At the r²SCAN level, KLuCr2O8 (P-3m1) shows a Cr–O nearest-neighbor distance of 1.59 Å, a Lu–O nearest-neighbor distance of 2.18 Å and a K–O nearest-neighbor distance of 2.88 Å.
At the r2SCAN+rVV10 level, La4PtTeSe2 (P2/m, no. 10) shows a λ_dip (reflectance) of 570 nm and a dip reflectance of 16 %.
According to r2SCAN with spin–orbit coupling, mobile holes (h⁺) in thallium bismuth disulfide (R-3m, no. 166) (remark: The undoped crystal's own electrons and holes change the coefficient by 10 μV/K or more up to 10¹⁸ per cm³ at 300 K, up to 10¹⁹ at 600 K and up to 10¹⁹ at 900 K, and the second set's often at heavier doping and lower temperature too. Those values, of which some even have their sign reversed, hang on the gap, and on giving electrons and holes the same relaxation time. r2SCAN usually makes a gap too narrow. HSE06 gives these bands a gap of 0.27 eV) has a Seebeck coefficient S at T = 300 K and doping concentration 1e+18 cm⁻³ of 219 μV K⁻¹, a Seebeck coefficient S at T = 300 K and doping concentration 1e+19 cm⁻³ of 104 μV K⁻¹ and a Seebeck coefficient S at T = 300 K and doping concentration 1e+20 cm⁻³ of 81 μV K⁻¹.
According to r2SCAN with spin–orbit coupling, beta-Sr2GeN2 (remark: The undoped crystal's own electrons and holes change the coefficient by 10 μV/K or more up to 10²⁰ per cm³ at 300 K, up to 10²⁰ at 600 K and up to 10²⁰ at 900 K, and the second set's often at heavier doping and lower temperature too. Those values, of which some even have their sign reversed, hang on the overlap, and on giving electrons and holes the same relaxation time. r2SCAN can close a real gap. HSE06 gives these bands a gap of 0.01 eV) has an intrinsic σ/τ along the a axis at 300 K of 20 ×10¹⁸ per Ω m s, an intrinsic σ/τ along the a axis at 600 K of 34 ×10¹⁸ per Ω m s, an intrinsic σ/τ along the a axis at 900 K of 48 ×10¹⁸ per Ω m s, an undoped conductivity σ along lattice vector b divided by scattering time τ at 300 K of 1.4 ×10¹⁸ per Ω m s, an undoped conductivity σ along lattice vector b divided by scattering time τ at 600 K of 2.0 ×10¹⁸ per Ω m s and an undoped conductivity σ along lattice vector b divided by scattering time τ at 900 K of 2.4 ×10¹⁸ per Ω m s.
At the r2SCAN shifted to the HSE06 gap level, Rb2SmTmO4 (P2/m) shows a refractive index at 589 nm normal to the ab plane of 1.82, a refractive index at 589 nm for light polarized along b of 1.89 and a refractive index n_a at 589 nm of 1.89.
At the r²SCAN level, Cs4RbCuO2Te (P4/mmm) shows a density ρ of 4.216 g/cm³, a mean NN distance of 2.683 Å, a lattice parameter a of 5.982 Å, a c-axis length of 9.247 Å and a ⟨d⟩ from the Te site to its 12 NNs of 4.021 Å.
According to r²SCAN, Zr3O3N2 (Cm, no. 8) has a b-axis electron effective mass of 0.48 m₀, an electron m* at 19° relative to the a axis of 2.5 m₀ and an electron effective mass m_e* at 19° from the (001) normal of 10 m₀.
At the a hybrid's calculation of manganese's light (HSE06 ΔSCF on r2SCAN+U's structure, scaled to measurement) level, brownmillerite-type C2A shows an emission energy E_em of Mn²⁺ of 1.933 eV.